{"compound": "BAs (001) covered by Ni2Si", "method": "r²SCAN with HSE06 band edges", "remark": "this method failed a lab check: a barrier's change between two contacts on one III–V crystal; this method failed a lab check: a barrier's change between two nitrides or other such compounds on Si or Ge", "n-type Schottky barrier [eV]": 1.31, "p-type Schottky barrier [eV]": 0.455}
{"compound": "Zr–Cu–P metallic glass (68 at.% Zr, 14 at.% Cu and 18 at.% P)", "method": "DFT-r2SCAN", "remark": "a learned potential made the glass", "constant-volume specific heat (harmonic approximation, 500 K) [J g⁻¹ K⁻¹]": 0.318, "constant-volume specific heat (harmonic approximation, 600 K) [J g⁻¹ K⁻¹]": 0.321}
{"compound": "GeSe", "space_group": "Pmn21", "experimental value": "GeSe (Pnma): volume = 22.57 Å³/atom (diffraction)", "method": "rVV10", "mean atomic volume [Å³ per atom]": 24.6}
{"compound": "Ge2N3H", "space_group": "Cmc21", "method": "DFT-r2SCAN", "E above hull [meV atom⁻¹]": 0.0, "cohesion energy [eV per atom]": 4.29, "density ρ [g/cc]": 4.51}
{"compound": "TiV4Mn5", "space_group": "P4/mmm", "method": "DFT-r2SCAN", "remark": "metallic, and in good metals electrons carry most of the heat", "bulk-to-shear modulus ratio": 0.83, "longitudinal sound velocity [km s⁻¹]": 5.26, "shear sound velocity [km s⁻¹]": 3.58, "average sound velocity [km s⁻¹]": 3.90, "θD [K]": 492, "minimum lattice thermal conductivity [W/(m K)]": 1.2}
{"compound": "Ca2Mg5As3N2", "space_group": "I4/mmm, no. 139", "method": "DFT-r2SCAN", "remark": "metallic, and in good metals electrons carry most of the heat", "bulk-to-shear modulus ratio": 1.47, "longitudinal sound velocity [km s⁻¹]": 6.37, "shear sound velocity [km s⁻¹]": 3.80, "average sound velocity [km s⁻¹]": 4.21, "θD [K]": 482, "minimum lattice thermal conductivity [W/(m K)]": 1.2}
{"compound": "tetragonal Zr2Ni (110) deposited on trigonal SrSb2O6 (11-20)", "method": "r²SCAN+rVV10", "remark": "this method failed a lab check: work of separation", "ideal work of separation (W_sep) [J/m²]": 4.46}
{"compound": "ordered Hf0.5Ti0.5O2", "space_group": "P-1, no. 2", "method": "DFT-r2SCAN", "cohesive energy with SOC [eV per atom]": 7.22}
{"compound": "CaI2/PtO2 bilayer", "method": "HSE06 with r²SCAN's spin-orbit shift", "computed Eg(PtO2) [eV]": 3.43, "computed Eg(CaI2) [eV]": 4.65}
{"compound": "Pr2O2S", "space_group": "P-3m1, no. 164", "method": "DFT-r2SCAN", "electron density-of-states effective mass [m_0]": 1.1, "effective density of states for electrons at T = 300 K [cm⁻³]": 2.7e+19, "energy difference between the first and second conduction bands [eV]": 2.14, "mh [m_0]": 1.4, "hole density-of-states effective mass [m_0]": 2.8, "NV (300 K) [cm⁻³]": 1.2e+20}
{"compound": "WFe2Ir", "space_group": "P4/mmm, no. 123", "method": "r²SCAN + SOC", "orbital moment μL of Fe for spins parallel to the c axis [μ_B]": 0.079, "Fe orbital magnetic moment (spin quantization axis along a) [μ_B]": 0.107}
{"compound": "LaY0.25Al0.75O3/PbTiO3 heterojunction on a (001) SrTiO3 substrate", "method": "a dielectric-dependent hybrid + SOC", "ΔEv (LaY0.25Al0.75O3 relative to PbTiO3) [eV]": -1.117, "computed Eg(LaAl0.75Y0.25O3) [eV]": 6.404, "computed Eg(PbTiO3) [eV]": 2.410}
{"compound": "cubic MgO (100) deposited on tetragonal HgCdTe2 (001) [zincblende (100)]", "method": "r²SCAN+rVV10", "ideal work of separation (W_sep) [J/m²]": 0.30, "shortest interatomic distance across the interface [Å]": 3.30, "interface dipole potential step ΔV [eV]": -0.07}
{"compound": "Sc2Ni3IrGe4", "space_group": "P-4m2, no. 115", "method": "DFT-r2SCAN", "lightness in the CIE L*a*b* color space": 76, "a* (CIELAB colour)": 2, "b* value": 1, "CIELAB chroma": 2}
{"compound": "SrRhGa", "space_group": "Pnma, no. 62", "method": "DFT-r2SCAN", "real permittivity ε′ at 633 nm": -3.9, "imaginary part of the relative permittivity at 633 nm": 18}
{"compound": "åkermanite-type Ba2CoGe2O7", "method": "r²SCAN+U and HSE06", "maximum polar-mode LO frequency ωLO [1/cm]": 848}